{"formula": "monoclinic Cu2In2S5Zn", "sg": "Cm", "case": "copper-on-zinc antisite (Cu_Zn), in the growth limit that most favours this defect", "xc": "r²SCAN with HSE06 band edges", "formation energy at the VBM for charge state 0 [eV]": -0.04, "formation energy at the VBM for charge state -1 [eV]": 0.55}
{"formula": "PmLuSe3", "sg": "Cmcm", "xc": "r²SCAN+rVV10", "atomic volume [Å^3/atom]": 25.5}
{"formula": "tetragonal AuBi2La", "sg": "P4/nmm", "xc": "r²SCAN+rVV10", "density of states at the Fermi level [per eV per atom]": 0.37}
{"formula": "HfSSe on MoS2", "xc": "HSE06 with r²SCAN's spin-orbit shift", "computed band gap E_g of the bottom layer [eV]": 2.07, "computed band gap E_g of the top layer [eV]": 1.41}
{"formula": "PtTi", "sg": "P213", "observed": "PtTi (Pm-3m): volume 16.26 Å³/atom (diffraction)", "xc": "PBEsol", "atomic volume [Å^3/atom]": 15.7}
{"formula": "triclinic CdO3V", "sg": "P-1", "xc": "r²SCAN+U", "formation energy [eV per atom]": -2.04}
{"formula": "cubic Cu3Si", "sg": "Pm-3n", "xc": "r2SCAN", "unscreened Drude plasma frequency ħω_p [eV]": 5.21, "lowest plasmon excitation energy [eV]": 18.50, "plasmonic FOM (−Re ε/Im ε) at 633 nm": 0.07, "solar energy absorption of an opaque layer [%]": 38, "light transmittance τ_v of a 10 nm layer [%]": 12, "avg. Im ε_inter for λ from 800 to 2500 nm": 19}
{"formula": "TiF4", "sg": "P-1", "observed": "TiF4 (Pnma): cohesive energy 5.06 eV per atom (heats of formation), density 2.798 g/cm³ (293.7 K)", "xc": "r²SCAN+rVV10", "E_hull [meV atom⁻¹]": 31, "E_coh per atom [eV per atom]": 5.32, "volumetric mass density [g/cc]": 3.21}
{"formula": "Ca8Co", "sg": "Fm-3m", "case": "+1.5% uniaxial strain along [110]", "xc": "HSE12s", "strain energy per atom [meV atom⁻¹]": 0.847, "σ (uniaxial, tension positive) [GPa]": 0.422}
{"formula": "monoclinic CdCN3H6I3", "sg": "Cc", "case": "electrons", "xc": "r²SCAN with spin–orbit coupling", "largest ratio of power factor to scattering time at 300 K with a thermopower of at least 100 μV/K in magnitude [×10¹⁰ W/(m K² s)]": 2.8, "largest ratio of power factor to scattering time at 600 K with a thermopower of at least 100 μV/K in magnitude [×10¹⁰ W/(m K² s)]": 10}
{"formula": "Dy6Cu16Al7", "sg": "Fm-3m", "xc": "r2SCAN", "K_0 [GPa]": 104}
{"formula": "HfWN", "sg": "P31m", "xc": "r2SCAN", "formation energy [eV per atom]": -0.83}
{"formula": "PbF2(111)/Rh(111) interface", "xc": "r²SCAN+rVV10", "metal–substrate distance [Å]": 2.22}
{"formula": "cubic CaO(100) on top of monoclinic Y2GeO5(10-1)", "xc": "r²SCAN+rVV10", "W_sep [J m-2]": 0.95, "shortest interatomic distance across the interface [Å]": 2.25, "interface dipole potential step ΔV [eV]": -1.56}
{"formula": "CdS", "sg": "R3m", "observed": "CdS (P63mc): cohesive energy 2.84 eV per atom (heats of formation); CdS (wurtzite, zincblende): density 4.82 g/cm³ (300 K)", "xc": "r²SCAN+rVV10", "E_hull [meV atom⁻¹]": 0.0, "E_coh per atom [eV per atom]": 2.99, "volumetric mass density [g/cc]": 4.79}
{"formula": "cubic GeSc6Zn23", "sg": "Fm-3m", "xc": "r2SCAN", "intensity reflection coefficient at 450 nm [%]": 53, "intensity reflection coefficient at 550 nm [%]": 54, "intensity reflection coefficient at 633 nm [%]": 60, "intensity reflection coefficient at 650 nm [%]": 60}
{"formula": "AgBiS2", "sg": "R-3m", "case": "holes", "xc": "r²SCAN with spin–orbit coupling", "remark": "The undoped crystal's own electrons and holes change the coefficient by 10 μV/K or more up to 10¹⁹ per cm³ at 600 K and up to 10²⁰ at 900 K, and the second set's often at heavier doping and lower temperature too. Those values hang on the gap, and on giving electrons and holes the same relaxation time. r2SCAN usually makes a gap too narrow. HSE06 gives these bands a gap of 0.67 eV", "600 K Seebeck coefficient when doped to 1e+18 carriers per cubic centimeter [μV/K]": 222, "600 K Seebeck coefficient when doped to 1e+19 carriers per cubic centimeter [μV/K]": 454, "600 K Seebeck coefficient when doped to 1e+20 carriers per cubic centimeter [μV/K]": 299, "600 K Seebeck coefficient when doped to 1e+21 carriers per cubic centimeter [μV/K]": 128}
{"formula": "orthorhombic BaO9Ti4", "sg": "Pmmn", "observed": "band gap 3.7 eV", "xc": "G0W0 with spin-orbit coupling", "computed VBM–CBM gap [eV]": 4.68}
{"formula": "Sc3Sb2Se", "sg": "Immm", "case": "-3.6% uniaxial strain along [100], other dimensions held", "xc": "PBEsol", "D(E) averaged from about 0.2 eV below to about 0.2 eV above E_F [states/eV per atom]": 0.352, "strain energy per atom [meV atom⁻¹]": 12.68, "σ (uniaxial, tension positive) [GPa]": -5.171}
{"formula": "CdTe", "case": "chlorine–vacancy complex (Cl_Te–V_Te)", "xc": "HSE06", "remark": "the host may rearrange around Cl_Te–v_Te(+1)", "metastable double donor level (+1/+2) above E_v [eV]": 0.28, "metastable double donor level (+1/+2) below E_c [eV]": 1.23}
{"formula": "trigonal Cd2HgSe4Zn", "sg": "P3m1", "xc": "HSE06", "computed lowest direct bandgap [eV]": 1.040}
{"formula": "NdY3S6", "sg": "P21/m", "case": "(100) surface, 10.3 Å film", "xc": "PBEsol", "net magnetization [μB/atom]": 0.30}
{"formula": "hexagonal Ga6La2Sr", "sg": "P6/mmm", "xc": "r2SCAN", "ħω_p [eV]": 3.13, "rms band velocity at the Fermi level [×10⁵ m/s]": 4.42, "product of resistivity and mean free path [×10⁻¹⁶ Ω m²]": 24.0, "minimum plasma energy ħω_p [eV]": 3.12, "maximum plasma frequency [eV]": 3.13, "product of resistivity and electron mean free path along the most favourable axis [×10⁻¹⁶ Ω m²]": 20.2}
{"formula": "hexagonal RuScSi", "xc": "r2SCAN", "dω_max/dP [cm-1/GPa]": 3.9, "Gruneisen parameter of the highest phonon mode": 1.46, "minimum mode Grüneisen parameter for frequencies at or above 50 cm-1": 1.07, "bulk modulus of elasticity [GPa]": 168}
{"formula": "triclinic F6GaRb3", "sg": "P-1", "case": "gallium-site cobalt (Co_Ga), substitution level 1/4", "xc": "r2SCAN", "lattice parameter a [Å]": 6.248, "length of lattice vector b [Å]": 6.246, "c [Å]": 6.429, "mean dopant–neighbour distance over the 6 closest atoms [Å]": 1.923, "volume change per atom [%]": 0.158}
{"formula": "tetragonal AlCa2Pt4Si3", "sg": "P-4m2", "xc": "r2SCAN", "remark": "elastically unstable", "elastic stiffness C11 [GPa]": 181, "elastic stiffness C12 [GPa]": 81.8, "elastic stiffness C13 [GPa]": 124, "elastic stiffness C33 [GPa]": 209, "elastic stiffness C44 [GPa]": 58.7, "elastic stiffness C66 [GPa]": -3.8}
{"formula": "orthorhombic CY3", "sg": "Immm", "xc": "r²SCAN+rVV10", "atomic volume [Å^3/atom]": 25.8}
{"formula": "monoclinic BaO3Se", "sg": "P21/m", "xc": "r²SCAN with spin–orbit coupling", "valence-band spin-splitting energy [meV]": 0.00, "coefficient α of the SOC-induced valence-band spin splitting [eV Å]": 0.00, "spin-orbit-induced spin splitting in the conduction band [meV]": 0.00, "spin-splitting strength α in the conduction band [eV Å]": 0.00}
{"formula": "PdPuCl6", "sg": "C2/m", "xc": "r²SCAN+rVV10", "E_hull [meV atom⁻¹]": 55, "E_coh per atom [eV per atom]": 3.56, "volumetric mass density [g/cc]": 4.39, "formation energy with SOC [eV per atom]": -1.566}
{"formula": "V8Sn", "sg": "I4/mmm", "xc": "r2SCAN", "V 3d partial density of states at the Fermi level per eV per V atom": 0.99, "Sn 5s partial density of states at the Fermi level per eV per Sn atom": 0.016, "Sn 5p partial density of states at the Fermi level per eV per Sn atom": 0.16}
{"formula": "YPd6Zn", "sg": "P4/mmm", "xc": "r2SCAN", "density of states at the Fermi level [per eV per atom]": 0.90}
{"formula": "tetragonal CaCu2Hf", "sg": "P4/mmm", "xc": "r2SCAN", "ħω_p [eV]": 4.20, "rms band velocity at the Fermi level [×10⁵ m/s]": 4.61, "product of resistivity and mean free path [×10⁻¹⁶ Ω m²]": 13.6, "minimum plasma energy ħω_p [eV]": 2.35, "maximum plasma frequency [eV]": 4.86, "product of resistivity and electron mean free path along the most favourable axis [×10⁻¹⁶ Ω m²]": 10.4}